PET-OMAD, anharmonic (SCPH), at 300 K (on a structure that the potential relaxed and DFT didn't) predicts that ScCsO2 (Fd-3m) (temperature: 300) has a volume at 300 K from SCPH with a machine-learned potential of 21.88 Å³/atom.
PET-OMat, anharmonic (SCPH), at 300 K (on a structure that the potential relaxed and DFT didn't) predicts that HgNiF6 (R-3m) (temperature: 300) has a volume at 300 K from SCPH with a machine-learned potential of 13.98 Å³/atom.
PET-MAD, anharmonic (SCPH), at 300 K, on a structure that the potential relaxed and DFT didn't gives PbBiO2F (P21/m) (temperature: 300) a volume at 300 K from SCPH with a machine-learned potential of 18.29 Å³/atom.
PET-OMAD, anharmonic (SCPH), at 300 K (on a structure that the potential relaxed and DFT didn't) predicts that HgPbF4 (R-3m) (temperature: 300) has a volume at 300 K from SCPH with a machine-learned potential of 15.94 Å³/atom.
PET-MAD, anharmonic (SCPH), at 300 K, on a structure that the potential relaxed and DFT didn't gives AcLi2RbF6 (P4/mmm) (temperature: 300) a volume at 300 K from SCPH with a machine-learned potential of 12.65 Å³/atom.
PET-OMAD, anharmonic (SCPH), at 300 K (on a structure that the potential relaxed and DFT didn't) gives BiAgF4 (P4/mmm) (temperature: 300) a volume at 300 K from SCPH with a machine-learned potential of 15.42 Å³/atom.
PET-MAD, anharmonic (SCPH), at 300 K, on a structure that the potential relaxed and DFT didn't predicts that ZnBePBr (I212121) (temperature: 300) has a volume at 300 K from SCPH with a machine-learned potential of 20.76 Å³/atom.
PET-OMAD, anharmonic (SCPH), at 300 K (on a structure that the potential relaxed and DFT didn't) predicts that ordered Na2.5Li0.5Bi (Pmm2) (temperature: 300) has a volume at 300 K from SCPH with a machine-learned potential of 27.95 Å³/atom.
PET-MAD, anharmonic (SCPH), at 300 K (on a structure that the potential relaxed and DFT didn't) predicts that argentous fluoride (Fm-3m) (temperature: 300) has a volume at 300 K from SCPH with a machine-learned potential of 14.97 Å³/atom. In the lab, AgF (Fm-3m) shows a volume of 14.89 Å³/atom (diffraction).
PET-OMAD, anharmonic (SCPH), at 300 K, on a structure that the potential relaxed and DFT didn't predicts that CuLi2N (P-3m1) (temperature: 300) has a volume at 300 K from SCPH with a machine-learned potential of 10.90 Å³/atom.